In the lab, Ca3 O6 W1 (P21/c) shows a formation enthalpy of -2930 kJ/mol (298 K, thermochemical tables).
Q: What does r2SCAN give for Ca3 O6 W1 (No. 12)?
A: The E_hull is 44 meV per atom, the atomisation energy per atom is 6.15 eV/atom, the ρ is 5.08 g/cm3 and the heat of formation with spin-orbit effects included is -3.018 eV/atom.

Task: estimate the r2SCAN+rVV10 result for C14H9BrN4O (No. 12).
Answer: E_hull 325 meV per atom, atomisation energy per atom 5.23 eV/atom and ρ 1.76 g/cm3

Q: What does r2SCAN+rVV10 give for C14H24CuN2O10S4 (No. 2)?
A: The E_hull is 219 meV per atom, the atomisation energy per atom is 4.40 eV/atom and the ρ is 1.79 g/cm3.

Q: What does r2SCAN give for La4Ti3O8S4 (C2)?
A: The E_hull is 0.0 meV per atom, the atomisation energy per atom is 6.56 eV/atom and the ρ is 5.17 g/cm3.

Q: What does r2SCAN+rVV10 give for CaSb2O4 (C2/m)?
A: The E_hull is 16 meV per atom, the atomisation energy per atom is 4.81 eV/atom, the ρ is 5.04 g/cm3 and the heat of formation with spin-orbit effects included is -2.053 eV/atom.

Task: estimate the r2SCAN+rVV10 result for Cl4 Ga1 K1 (No. 52).
Answer: E_hull 0.0 meV per atom, atomisation energy per atom 3.33 eV/atom and ρ 2.50 g/cm3

Task: estimate the r2SCAN result for Ca1 Cu1 O7 P2 (No. 14).
Answer: E_hull 0.0 meV per atom, atomisation energy per atom 5.39 eV/atom and ρ 3.56 g/cm3

Q: What does r2SCAN+rVV10 give for BaMnSn2Se4 (Cmcm)?
A: The E_hull is 85 meV per atom, the atomisation energy per atom is 3.93 eV/atom, the ρ is 5.47 g/cm3 and the heat of formation with spin-orbit effects included is -0.995 eV/atom.